CsBa2PtAg4 (R-3m) was studied in r²SCAN, where its net spin moment equals 0.00 μB/atom. Within GGA-PBEsol, rock-salt CaSe (Fm-3m) (-1% biaxial strain in the (001) plane) is found to have a softest optical mode frequency at q = 0 (negative if unstable) of 175.5 cm-1, a directionally averaged lattice thermal conductivity κL at room temperature of 16.72 W/(m·K), a lattice contribution to the thermal conductivity normal to the c axis at room temperature of 17.57 W/(m·K), a lattice thermal conductivity κL along c at room temperature of 15.02 W/(m·K) and an orientation-averaged phonon thermal conductivity at room temperature for isotopically pure material of 18.23 W/(m·K). Within HSE, PdCl2 (Cm, #8) is found to have a calculated min. direct gap of 1.37 eV. Within r2SCAN+rVV10, La2SnS4 (Cc, #9) is found to have a volumetric mass density of 5.13 g/cm3, an energy relative to the most stable decomposition products of 27 meV/atom and an atomization energy per atom of 5.40 eV per atom. HfSiC2 (P63mc, #186) was studied in GGA-PBEsol, where its calculated largest energy gap near the Fermi level equals 1.010 eV and its calculated E_gap (HOMO-LUMO) equals 1.010 eV. CaZnSi (F-43m, #216) was studied in HSE, where its calculated bandgap equals 1.05 eV. The (100) surface of Li2Au5 (C2/m) (4.7 Å film) was studied in GGA-PBEsol, where its density of electronic states g(E) within roughly 0.2 eV on either side of the Fermi level equals 0.225 states/eV per atom. beta-TaON (P21/c, #14) (temperature: 300) was studied in Boltzmann equation in PET-MAD, on a structure that the potential relaxed and DFT didn't, where its relative coherence contribution to the lattice thermal conductivity at room temperature (BTE, machine-learned potential) equals 1 %, its fractional four-phonon scattering rate Γ4/Γ_tot of heat-carrying phonons at room temperature from the Boltzmann transport equation (BTE) using an ML interatomic potential equals 2 % and its phonon mean-free-path at a normalised accumulated thermal conductivity of 0.5 at room temperature (Peierls–Boltzmann equation, ML interatomic potential) equals 55.6 nm. Within r²SCAN, RaMg2N2 (I4/mcm) is found to have an average volume per atom of 19.4 Å^3/atom. LiGdS2 (R-3m) was studied in r²SCAN, where its volumetric mass density equals 4.53 g/cm3, its energy relative to the most stable decomposition products equals -32 meV/atom and its atomization energy per atom equals 4.95 eV per atom. CaHg (R-3m, #166) was studied in GGA-PBEsol, where its cell parameter a equals 5.267 angstrom, its cell parameter along the c axis equals 6.445 angstrom, its volumetric mass density equals 7.742 g/cm3, its mean distance to the closest neighbouring atom equals 3.223 angstrom and its average distance between Hg and its 8 nearest neighbours equals 3.225 angstrom. YGaN2 (P-4m2, #115) was studied in HSE, where its calculated bandgap equals 1.50 eV. ReIrSi3 (Pcca, #54) was studied in r²SCAN, where its calculated min. direct gap equals 0.80 eV. Within r²SCAN, MnAlSi (Fdd2, #43) is found to have an average volume per atom of 12.4 Å^3/atom. Within PET-OMat-S (machine-learned potential), Hf2VCN2 (P3m1, #156) is found to have a heat of formation of -1.33 eV per atom. BaTe3 (P-421m, #113) was studied in HSE, where its calculated bandgap equals 1.50 eV. ZrAl2Si (I4/mmm, #139) was studied in r²SCAN, where its volumetric mass density equals 4.32 g/cm3, its energy relative to the most stable decomposition products equals 43 meV/atom, its atomization energy per atom equals 4.86 eV per atom and its DOS(EF) equals 0.41 per eV per atom. Within GGA-PBEsol, MgGeO2 (R-3m, #166) is found to have a G_VRH of 63.02 GPa, an E_Hill of 163.8 GPa, an elastic constant C11 of 212.6 GPa, an elastic constant C12 of 78.07 GPa and an elastic constant C13 of 95.87 GPa. Within r²SCAN, Os2Zn2In (I4/mmm, #139) is found to have a volumetric mass density of 13.98 g/cm3, an atomization energy per atom of 3.94 eV per atom and a DOS(EF) of 0.59 per eV per atom. Within GGA-PBEsol, NaCl-type KI (at 3 GPa) is found to have a Poisson's ratio (Voigt–Reuss–Hill average) of 0.357. Measurements on KI (rock salt, Fm-3m) at ambient pressure find a Poisson's ratio of 0.289 (single crystal, 295 K, Hill average of single-crystal constants, ultrasonic pulse). Rb5LiMoO6 (P-4m2, #115) (ISPIN = 1) was studied in r²SCAN, where its volumetric mass density equals 3.16 g/cm3 and its atomization energy per atom equals 3.85 eV per atom. Within GGA-PBEsol, zinc blende GaP is found to have a hole conductivity effective mass (directional harmonic mean) of 0.205 m0, a G_VRH of 52.70 GPa, an E_Hill of 130.9 GPa, an elastic constant C11 of 134.1 GPa and an elastic constant C12 of 59.87 GPa. Measurements on GaP (F-43m) find a hole mass of 0.6 m_e (cubic), a shear modulus of 55.3 GPa (isotropic average of measured elastic constants), a Young's modulus of 140 GPa, a C11 of 141.2 GPa (single crystal, 300 K) and a C12 of 62.5 GPa (cubic, single crystal). Within r2SCAN+D4, RhBi3 (Pnma, #62) is found to have a heat of formation of -0.12 eV per atom. RbCoF4 (P21/c, #14) was studied in r2SCAN+U, where its heat of formation equals -2.52 eV per atom. Hg2WO4 (P2/c) was studied in r2SCAN+rVV10, where its volumetric mass density equals 9.46 g/cm3, its energy relative to the most stable decomposition products equals -19 meV/atom and its atomization energy per atom equals 4.55 eV per atom. Within r2SCAN+rVV10, Mg5Po3Te2 (Cmc21, #36) is found to have an average volume per atom of 35.1 Å^3/atom. Y2MgCo4Zn (Pmm2) was studied in r²SCAN, where its volumetric mass density equals 6.06 g/cm3, its atomization energy per atom equals 3.95 eV per atom and its DOS(EF) equals 0.47 per eV per atom. Fe2MnGe (Fm-3m) was studied in GGA-PBE, where its highest magnetic moment on any atom equals 2.54 Bohr magnetons, its volume magnetization μ0M equals 0.00 T, its abs(P(EF)) equals 0.0 % and its energy gain of the FM state over the most stable alternative spin configuration equals -14 meV per magnetic atom. In the lab, Fe2MnGe (alloy, P63/mmc) shows a saturation moment per atom of 1.275 μB (10 K, SQUID magnetometry up to 5 T). Within r2SCAN+U, Ca2FeO4 (P21/c, #14) is found to have an average volume per atom of 12.0 Å^3/atom. In2GaAsSe3 (P3m1) was studied in HSE06+D3, where its average volume per atom equals 25.0 Å^3/atom. TiNb3O6 (R-3, #148) was studied in r²SCAN, where its volumetric mass density equals 5.37 g/cm3, its energy relative to the most stable decomposition products equals -65 meV/atom and its atomization energy per atom equals 6.89 eV per atom. PbZn4Sn3O12 (R3, #146) was studied in r2SCAN+rVV10, where its volumetric mass density equals 7.41 g/cm3, its energy relative to the most stable decomposition products equals 23 meV/atom and its atomization energy per atom equals 4.40 eV per atom.